DFT results

Crystal & Symmetry & Case & Method & Result & experiment \\
\hline
monoclinic Gd$_{2}$O$_{3}$ & - & - & r²SCAN & mean atomic volume 14 Å³/atom & Gd2O3 (Ia-3): volume 15.80 Å³/atom (293 K, diffraction) \\
Hf$_{2}$Lu$_{2}$BS$_{3}$ & P$\bar{3}$m1 & - & GGA-PBE & mean atomic volume 18 Å³/atom & - \\
WGeSi & I4mm & - & GGA-PBEsol & electronic DOS in a window of about ±0.2 eV centered on the Fermi energy 0.159 states/eV per atom; average electron speed at the Fermi level 4.954 10⁵ m/s; Hill shear modulus 169.6 GPa; polycrystalline Young's modulus (Hill) 403.6 GPa; second-order elastic constant C$_{11}$ 391.4 GPa; second-order elastic constant C$_{12}$ 140.6 GPa & - \\
Ir$_{6}$GdB$_{3}$ & Pm & - & r²SCAN & largest site-resolved magnetic moment 7.04 μB; μ$_{0M}$ 0.61 T; absolute spin polarisation at the Fermi level 4 %; energy gain of the FM state over the most stable alternative spin configuration 0.0 meV per magnetic atom & - \\
AlLaGeSe$_{4}$ & Ama2 & - & HSE & calculated band-gap energy 2.2 eV & - \\
Nb$_{2}$Ta & Fd$\bar{3}$m & on the lattice of TaV2 & GGA-PBEsol & lowest optical-branch frequency at the BZ center (negative for an imaginary mode) 150.4 1/cm; λ$_{e}$-ph 0.322; conduction-electron mean free path at room temperature 8.750 nm & - \\
α-GeSe & Pnma & - & r²SCAN+rVV10 & calculated density 5.37 g/cm³; cohesive energy E$_{c}$ 3.60 eV atom⁻¹ & density 5.6 g/cm³ (orthorhombic, 298 K), cohesive energy 642 kJ/mol (heats of formation) \\
Cs2PdI6 & I4/mmm & - & GGA-PBE & calculated density 4.73 g/cm³; E$_{compound}$ − E$_{competing}$ phases 17 meV per atom; cohesive energy E$_{c}$ 2.24 eV atom⁻¹ & - \\
ordered Si$_{0.5}$Ge$_{0.25}$Sn$_{0.25}$ & P3m1 & +1.5% biaxial strain in the (0001) plane & HSE & calculated band-gap energy 0.0 eV & - \\
Sn$_{2}$SrGeSe$_{4}$ & Cmmm & - & r²SCAN+rVV10 & calculated density 5.56 g/cm³; E$_{compound}$ − E$_{competing}$ phases 97 meV per atom; cohesive energy E$_{c}$ 3.78 eV atom⁻¹; N(E$_{F}$) 0.00 per eV per atom & - \\
tetragonal AcCuNb$_2$O$_7$ (actinium copper niobium oxide) & I-4m2, no. 119 & - & r²SCAN & magnetic moment 0.0 μ_B/atom & - \\
Li3GaN2 & Ia-3 & - & r²SCAN & mean atomic volume 9 Å³/atom & volume 9.20 Å³/atom (diffraction) \\
15R-ZnS & R3m & - & r²SCAN & ΔH$_{f}$ -1.0 eV atom⁻¹ & ZnS (zinc blende, F-43m): formation enthalpy -203 kJ/mol (298 K) \\
Nd2Ti2O7 & P21/c & - & r²SCAN & ΔH$_{f}$ -3.6 eV atom⁻¹ & - \\
Hg3O2Cl2 & P21/c & - & HSE & calculated smallest valence-to-conduction band separation at the same k-point 1.33 eV & - \\
AcOF & P4/nmm & - & HSE & calculated smallest valence-to-conduction band separation at the same k-point 5.83 eV & - \\